First-principles data

r2SCAN+D4 predicts that a neutral S antisite on the Cu site in CuKS in P63/mmc (24 atoms per supercell) has a calculated maximum bandgap in the neighbourhood of the Fermi energy of 0.403 eV and a calculated occupied-unoccupied gap of 0.000 eV. HSE06 predicts that S incorporated on the Ge sublattice (5-fold site) in Ru2Ge3 in P-4c2 (1/24 substitution) has a calculated maximum bandgap in the neighbourhood of the Fermi energy of 0.631 eV and a calculated occupied-unoccupied gap of 0.150 eV. In the lab, undoped Ru2Ge3 (high-temperature, P-4c2) shows a band gap of 0.34 eV (thermal gap). HSE06 gives Rb incorporated on the Sr sublattice in SrO2 in Cmcm (1/12 substitution) a calculated maximum bandgap in the neighbourhood of the Fermi energy of 2.893 eV, a calculated occupied-unoccupied gap of 1.522 eV, a net μ_spin per cell of 1 μ_B and a maximum spin magnetic moment on a single atom of 0.343 μ_B. HSEsol gives F incorporated on the O sublattice (site 1 of 4) in pseudolyonsite (V2Cu3O8) (1/16 substitution) (remark: not the ground state; doubtful) a calculated maximum bandgap in the neighbourhood of the Fermi energy of 1.277 eV. In experiments on undoped V2Cu3O8 (phase not stated), the band gap is 2.28 eV (hydrothermal sample, PVP-assisted). vdW-DF-cx predicts that Al incorporated on the Cd sublattice (next to 4 S) in Cd3Pb3S4Se2 in Cm (1/9 substitution) has a calculated maximum bandgap in the neighbourhood of the Fermi energy of 0.909 eV and a calculated occupied-unoccupied gap of 0.000 eV. LDA gives 2H-WSe2 in P63/mmc a calculated maximum bandgap in the neighbourhood of the Fermi energy of 0.934 eV and a calculated occupied-unoccupied gap of 0.934 eV. When WSe2 (P63/mmc) is measured, the band gap is 1.2 eV (2H, bulk, indirect). BEEF-vdW predicts that S incorporated on the I sublattice in MgH4O2I2 in C2/m (1/6 substitution) has a calculated maximum bandgap in the neighbourhood of the Fermi energy of 3.185 eV and a calculated occupied-unoccupied gap of 0.426 eV. Hartree-Fock gives a neutral Cl vacancy (site 2 of 3) in TiN3Cl3 in P-1 (28-atom cell) (remark: doubtful) a calculated maximum bandgap in the neighbourhood of the Fermi energy of 10.90 eV. HSE06 predicts that ordered Hg0.25Zn0.75Se0.5Te0.5 in P3m1 has a calculated maximum bandgap in the neighbourhood of the Fermi energy of 0.526 eV and a calculated occupied-unoccupied gap of 0.526 eV. evGW0@r2SCAN gives HfSrO3 in R-3 a calculated maximum bandgap in the neighbourhood of the Fermi energy of 6.343 eV and a calculated occupied-unoccupied gap of 6.343 eV. In experiments on HfSrO3 (cubic perovskite, Pm-3m), the band gap is 6.1 eV. HSE06 gives P incorporated on the O sublattice (site 1 of 4) in CsB2TaO6 in Pmn21 (1/24 substitution) a calculated maximum bandgap in the neighbourhood of the Fermi energy of 1.347 eV, a calculated occupied-unoccupied gap of 1.347 eV, a net μ_spin per cell of 1 μ_B and a maximum spin magnetic moment on a single atom of 0.504 μ_B. PBEsol0 predicts that NiY6I10 in P-1 has a calculated maximum bandgap in the neighbourhood of the Fermi energy of 1.490 eV and a calculated occupied-unoccupied gap of 1.490 eV. HSE06 predicts that AlIn5P4Sb2 in Pmm2 has a calculated maximum bandgap in the neighbourhood of the Fermi energy of 0.743 eV and a calculated occupied-unoccupied gap of 0.743 eV. r2SCAN+D3(BJ)-ATM predicts that N incorporated on the O sublattice (site 2 of 5) in SiO2 in Cmc21 (1/16 substitution) has a calculated maximum bandgap in the neighbourhood of the Fermi energy of 3.797 eV and a calculated occupied-unoccupied gap of 1.758 eV. In experiments on undoped SiO2 (quartz, P3121), the band gap is 9.0 eV (approximate). HSE06 gives neutral H at an interstitial site in ordered In0.25Ga0.75P0.75As0.25 in Amm2 (32 atoms per supercell) a calculated maximum bandgap in the neighbourhood of the Fermi energy of 1.545 eV and a calculated occupied-unoccupied gap of 0.000 eV. HSE03 gives Ca incorporated on the vanadium sublattice in zircon VScO4 (1/8 substitution) (remark: doubtful: the cell isn't fully relaxed) a calculated maximum bandgap in the neighbourhood of the Fermi energy of 2.083 eV, a calculated occupied-unoccupied gap of 2.083 eV, a net μ_spin per cell of 3 μ_B and a maximum spin magnetic moment on a single atom of 0.855 μ_B. Experimentally, undoped VScO4 (I41/amd) has an optical gap of 3.49 eV (77 K, lowest band of the luminescence excitation spectrum). DSH gives vanadium incorporated on the Ge sublattice in CaGeO3 perovskite in Pnma (1/8 substitution) a calculated maximum bandgap in the neighbourhood of the Fermi energy of 5.449 eV, a calculated occupied-unoccupied gap of 5.449 eV, a net μ_spin per cell of 1 μ_B and a maximum spin magnetic moment on a single atom of 0.865 μ_B. HSE06 predicts that Au2BaSiSe4 in I222 has a calculated maximum bandgap in the neighbourhood of the Fermi energy of 1.652 eV and a calculated occupied-unoccupied gap of 1.652 eV. BLYP gives Pb incorporated on the Al sublattice in Al2Ga3InP6 in C222 (1/4 substitution) a calculated maximum bandgap in the neighbourhood of the Fermi energy of 0.580 eV and a calculated occupied-unoccupied gap of 0.000 eV. HSE06 gives S incorporated on the Te sublattice (site 4 of 5) in Cd2Pb5Se2Te5 in Cm (1/15 substitution) a calculated maximum bandgap in the neighbourhood of the Fermi energy of 0.899 eV and a calculated occupied-unoccupied gap of 0.899 eV. LAK gives GaIn3Sc2N6 in P3m1 a calculated maximum bandgap in the neighbourhood of the Fermi energy of 2.127 eV and a calculated occupied-unoccupied gap of 2.127 eV. HSE06 gives Ti incorporated on the Nb sublattice in AlCoNbLi in F-43m (1/16 substitution) a calculated maximum bandgap in the neighbourhood of the Fermi energy of 0.955 eV and a calculated occupied-unoccupied gap of 0.000 eV. rSCAN predicts that Al3Ga3P2As4 in Pm has a calculated maximum bandgap in the neighbourhood of the Fermi energy of 1.583 eV and a calculated occupied-unoccupied gap of 1.583 eV. DD-RSH-CAM gives As incorporated on the S sublattice in ordered Na0.5Li0.5HS in C2 (1/8 substitution) (remark: doubtful) a calculated maximum bandgap in the neighbourhood of the Fermi energy of 3.142 eV. HSE06 gives cubic BaZrO3 in Pm-3m a calculated maximum bandgap in the neighbourhood of the Fermi energy of 4.690 eV and a calculated occupied-unoccupied gap of 4.690 eV. Experiment gives BaZrO3 (Pm-3m) an optical gap of 4.76 eV (assuming an indirect gap, at an unstated temperature, from a Tauc plot of transmission, on a single crystal). LDA gives Cd incorporated on the Ag sublattice (site 1 of 2) in Ag2SiS3 in Cc (1/12 substitution) (remark: doubtful: the moment doesn't fit the electron count, so bands are partly filled on this k-mesh) a calculated maximum bandgap in the neighbourhood of the Fermi energy of 0.749 eV and a calculated occupied-unoccupied gap of 0.000 eV. DD-r2SCANH gives Au3NiKC6N6 in P312 a calculated maximum bandgap in the neighbourhood of the Fermi energy of 3.881 eV, a calculated occupied-unoccupied gap of 3.881 eV and a maximum spin magnetic moment on a single atom of 1.762 μ_B. HSE12 gives Y incorporated on the In sublattice in zinc-blende InP (1/16 substitution) a calculated maximum bandgap in the neighbourhood of the Fermi energy of 1.848 eV and a calculated occupied-unoccupied gap of 1.848 eV. Measurements on undoped InP (cubic (-43m), F-43m) find a band gap of 1.35 eV. HSE06 gives Sr3Ca3SnS8 in R-3m a calculated maximum bandgap in the neighbourhood of the Fermi energy of 2.175 eV and a calculated occupied-unoccupied gap of 2.175 eV. HSE06 predicts that vanadium incorporated on the In sublattice in chalcopyrite InAgSe2 (1/8 substitution) has a calculated maximum bandgap in the neighbourhood of the Fermi energy of 1.269 eV, a calculated occupied-unoccupied gap of 1.269 eV, a net μ_spin per cell of 2 μ_B and a maximum spin magnetic moment on a single atom of 1.913 μ_B. Experimentally, undoped InAgSe2 (I-42d) has a band gap of 1.18 eV. PBEsol0 gives Sc7NiCl12 in R-3 (remark: doubtful) a calculated maximum bandgap in the neighbourhood of the Fermi energy of 1.775 eV and a calculated occupied-unoccupied gap of 1.775 eV. HSE06 gives neutral interstitial At in RhSrO6At in P312 (27 atoms per supercell) a calculated maximum bandgap in the neighbourhood of the Fermi energy of 0.715 eV and a calculated occupied-unoccupied gap of 0.000 eV.